Computed values

r²SCAN predicts that PtCu3 [P63/mmc] has a lowest optical phonon at the zone centre (negative if imaginary) of 71.18 cm⁻¹, a mean linear thermal expansion coefficient at 300 K of 12.45 10⁻⁶/K, a thermal expansion coefficient across the c axis at 300 K of 11.45 10⁻⁶/K, a thermal expansion coefficient along the c axis at 300 K of 14.45 10⁻⁶/K, a mean Grüneisen parameter at 300 K of 2.205 and a heat capacity at constant pressure at 300 K of 98.12 J/(mol K).
r2SCAN+rVV10 gives a-Nb-Ti-O (cation ratio Nb:Ti = 51:49) (remark: a learned potential made the glass) a vibrational entropy at 300 K of 2.20 k_B per atom and a zero-point energy of 73.0 meV/atom.
r²SCAN predicts that Sr6AgZn5 [Cmmm] has an energy above hull of 45 meV/atom, a cohesive energy of 1.92 eV/atom, a states at Fermi level of 0.66 per eV per atom, an unenhanced Sommerfeld coefficient of 18.7 mJ/(mol K²) and a density of 4.53 g/cm³.
PET-OMat, harmonic, at constant volume, on a structure that the potential relaxed and DFT didn't predicts that Cu3GeO5 [P2/m] has a harmonic heat capacity at 298 K by a learned potential of 176.4 J/(mol K).
r²SCAN gives MgIr3(SO4)6 [R3] an energy above hull of 0.0 meV/atom, a cohesive energy of 4.50 eV/atom, a states at Fermi level of 0.26 per eV per atom, an unenhanced Sommerfeld coefficient of 20.4 mJ/(mol K²), a density of 4.58 g/cm³ and a formation energy with spin-orbit coupling of -1.308 eV/atom.
r²SCAN predicts that Y2Ir4GaSi3 [P-4m2] has an energy above hull of 9 meV/atom, a cohesive energy of 6.44 eV/atom, a states at Fermi level of 0.54 per eV per atom, an unenhanced Sommerfeld coefficient of 12.7 mJ/(mol K²), a density of 10.86 g/cm³ and a formation energy with spin-orbit coupling of -1.072 eV/atom.
PBEsol+DMFT gives Co2PtCu2 [Immm] an electronic heat capacity coefficient γ of 75.50 mJ/(mol K²).
r2SCAN+rVV10 predicts that a-Hf-Sc-La-O (cation ratio Hf:Sc:La = 49:35:16) (remark: a learned potential made the glass) has a vibrational entropy at 300 K of 2.47 k_B per atom and a zero-point energy of 65.0 meV/atom.
PET-OMat, harmonic, on a structure that the potential relaxed and DFT didn't predicts that BaV2Sb2 [P-1] has a ratio of the lowest phonon gap's upper edge to its lower (1 if there is no gap) by a learned potential of 1, a zero-point energy by a learned potential of 26.5 meV per atom and a vibrational entropy at 298 K by a learned potential of 200.0 J/(mol K).
r²SCAN predicts that Zr6MoTe2 [P-62m] has an energy above hull of 41 meV/atom, a cohesive energy of 5.41 eV/atom, a states at Fermi level of 0.84 per eV per atom, an unenhanced Sommerfeld coefficient of 17.91 mJ/(mol K²), a density of 7.54 g/cm³ and a formation energy with spin-orbit coupling of -0.484 eV/atom.
r²SCAN gives CaPt2Au3 [P6/mmm] an energy above hull of 79 meV/atom, a cohesive energy of 4.39 eV/atom, a states at Fermi level of 0.31 per eV per atom, an unenhanced Sommerfeld coefficient of 4.44 mJ/(mol K²), a density of 14.41 g/cm³ and a formation energy with spin-orbit coupling of -0.436 eV/atom.
r²SCAN gives Ti2Ni-type Hf2Rh an energy above hull of 0.0 meV/atom, a cohesive energy of 6.69 eV/atom, a states at Fermi level of 0.81 per eV per atom, an unenhanced Sommerfeld coefficient of 5.70 mJ/(mol K²), a density of 13.12 g/cm³ and a formation energy with spin-orbit coupling of -0.645 eV/atom. Measurements on Hf2Rh (Fd-3m) find a Sommerfeld coefficient of 8.37 mJ/(mol K²) (Ti2Ni type, annealed 2 h at 1300 °C, low-temperature specific heat) and a formation enthalpy of -201 kJ/mol.